DFT results

cristobalite-like boron phosphate, +3% equibiaxial strain in (100), other strain components zero; GGA-PBEsol; average electron effective mass 0.58 m_e
Os$_2$B$_3$ (Cmcm); r²SCAN; net spin moment 0.0 μB/atom
Pr$_3$HoO$_4$Te$_2$ (P4mm), temperature: 300; Boltzmann equation in PET-OMat, on a structure that the potential relaxed and DFT didn't; coherence fraction κ$_C$/κ$_L$ at room temperature (MLIP, BTE) 3 %; four-phonon scattering fraction for heat-carrying phonons at room temperature (BTE, MLIP) 9 %; phonon MFP at 50% of cumulative κ$_L$ at room temperature from the Boltzmann transport equation with an MLIP 14.4 nm
B2 ruthenium aluminide (Pm$\bar{3}$m); GGA-PBEsol; VRH Poisson's ratio 0.276; longitudinal wave speed c$_L$ in a polycrystal 6.826 km/s; speed of sound (shear waves, polycrystal) 3.796 km/s; Debye temperature from elastic wave velocities 532.8 K [measured: Poisson's ratio 0.28 (polycrystal, experimental column of Table 8)]
TlThN (P4/nmm); r²SCAN; E$_{form}$ -1.3 eV per atom
Pd$_2$Se$_2$S (Cmc2$_1$); r²SCAN+rVV10; net spin moment 0.0 μB/atom
La2O3 (Cmc21); r²SCAN; calculated density 6.35 g/cc; E$_{coh}$ per atom 6.86 eV per atom [measured: La2O3 (P-3m1): density 6.51 g/cm³ (theoretical full density), cohesive energy 7.04 eV per atom]
KCo$_2$SeS (I4mm); r²SCAN (remark: the magnetic order is undecided); maximum local magnetic moment 2.20 Bohr magnetons; volume magnetization μ$_{0M}$ 0.00 T; absolute value of the spin polarization at E$_F$ 0.0 %; energetic preference for ferromagnetism over the lowest-lying alternative ordering -1 meV per magnetic atom
Pd2GeSi (Pmn21); r²SCAN; DOS within ~0.2 eV of E$_F$ 0.232 states/eV per atom
Ca$_2$CO$_2$F$_4$ (Cmc2$_1$); GGA-PBE; net spin moment 0.0 μB/atom
Pt4TeS3 (I-42m); DFT-LDA; E$_{form}$ -0.3 eV per atom
LiCoSe$_2$ (R$\bar{3}$m); PET-OMAD-S (machine-learned potential); bulk modulus B$_0$ 59 GPa
pašavaite (Pd$_3$Pb$_2$Te$_2$); r²SCAN+rVV10; E$_{form}$ -0.4 eV per atom
ZrCu$_2$Cd (Fm$\bar{3}$m); r²SCAN with the coupling to phonons; Sommerfeld constant γ from r2SCAN 3.91 mJ/(mol K²)
MgAgAs-type TiPtGe; DFT-LDA; computed energy band gap 0.9 eV
Lu$_5$PtTe$_4$ (R$\bar{3}$m); r²SCAN+rVV10; E$_{form}$ -1.3 eV per atom